{"formula": "CaCuBi", "sg": "P6₃/mmc", "xc": "r2SCAN+rVV10", "bulk modulus (K) [GPa]": 48}
{"formula": "vanadium(IV) oxide(M2)", "sg": "C2/m", "experiment": "VO2 (C2/m): bulk modulus = 129.1 GPa (nanostructure, X-ray diffraction in a diamond anvil cell)", "xc": "r2SCAN+U", "bulk modulus (K) [GPa]": 209}